DFT results

compound	space group	system	theory	remark	result	measured
orthorhombic AlBAs2	Pmma, #51	-	hybrid DFT (HSE06)	-	calculated band gap Eg 0.00 eV	-
cubic BAs	F-43m	-	DFT (LDA)	-	effective mass of electrons 0.30 m_0	-
KTcCuH9	P-6m2	-	DFT (r2SCAN)	-	ρ_calc 3.16 g cm⁻³; cohesive energy of the solid 2.75 eV atom⁻¹	-
tetragonal CaBeB2O5	I-4, #82	-	DFT (r2SCAN)	-	magnetic moment 0.00 μB/atom	-
monoclinic potassium lithium nickel oxide KLiNi2O4	C2/m, #12	-	r2SCAN+U	-	volume per atom 10.0 Å^3/atom	-
tetragonal Sr2ZnO2Br2	I4/mmm, #139	-	r2SCAN+rVV10	-	splitting between the top two valence bands at the VBM 1.53 eV; minimum energy separation to the next conduction band for states near the CBM 1.09 eV; minimum VB1–VB2 splitting over states near the VBM 1.47 eV; energy of the lowest opposite-spin conduction state above the conduction band minimum 0.00 eV; energy separation between the VBM and the opposite-spin valence band edge 0.00 eV; max(⟨me*⟩, ⟨mh*⟩) 0.74 m_0	-
rhombohedral rubidium chromium fluoride Rb3Cr4F12	R-3, #148	-	r2SCAN+U	-	calculated smallest direct gap 1.22 eV	-
tetragonal chromium vanadium molybdenum oxide CrVMoO6	P4_2nm, #102	-	DFT (r2SCAN)	-	formation enthalpy -2.36 eV atom⁻¹	-
Bi4S3Te3	C2/m	sheet, 2 layers	PBE+D3(BJ)	-	conduction band minimum below the vacuum level 4.78 eV	-
rhombohedral calcium thorium nitride CaThN2	R-3m, #166	-	hybrid DFT (HSE06)	-	magnetic moment 0.00 μB/atom	-
rhombohedral hafnium vanadium nitride HfVN2	R3m, #160	-	PET-OMat-S (machine-learned potential)	-	compression modulus 176 GPa	-
orthorhombic cesium silver bromide CsAgBr2	Cmcm, #63	-	HSEsol	-	volume per atom 32.9 Å^3/atom	volume 33.86 Å³/atom (diffraction)
fcc La	Fm-3m, #225	-	DFT (PBEsol)	doubtful	intrinsic resistivity at 300 K 91.9 μΩ cm	resistivity 65 μΩ cm (fcc, 273.15 K, ideal resistivity, impurity part subtracted)
CsNbO3	P-1	-	r2SCAN+rVV10	-	volume per atom 19.6 Å^3/atom	CsNbO3 (P21/c): volume 18.67 Å³/atom (diffraction)
monoclinic thallium mercury sulfide Tl2Hg3S4	C2/c, #15	-	r2SCAN+rVV10	-	calculated smallest direct gap 1.98 eV	-
cubic Cs4ICl3	Im-3m, #229	-	r2SCAN+rVV10	-	formation enthalpy -2.16 eV atom⁻¹	-